CdI2-type HfS$_2$ | GW (G0W0@r²SCAN) | calculated minimum vertical gap between the valence and conduction bands 3.07 eV | quasiparticle weight at the valence band maximum 0.76 | Z factor at the conduction band edge 0.78 | bandgap calculated with spin–orbit coupling (SOC) 2.21 eV | calculated minimum direct band gap with spin-orbit coupling 3.06 eV; vs observed: band gap 1.96 eV (1T octahedral layered)